intermetallic VPd3 (Pm-3m); MACE-MPA-0 (machine-learned potential); longitudinal speed of sound in a polycrystal 5.415 km/s; transverse speed of sound in a polycrystal 3.009 km/s; elastic Debye temperature 404.9 K; vs measured: VPd3 (I4/mmm): longitudinal speed of sound = 5.137 km/s (polycrystal, ultrasonic), transverse speed of sound = 2.66 km/s (by ultrasonic measurement, on a polycrystal)
cubic BeSe(110) deposited on tetragonal SnO(001), fit 2; r²SCAN+rVV10 with HSE06 band edges; valence offset (film less substrate) -1.14 eV; conduction offset (film less substrate) 1.95 eV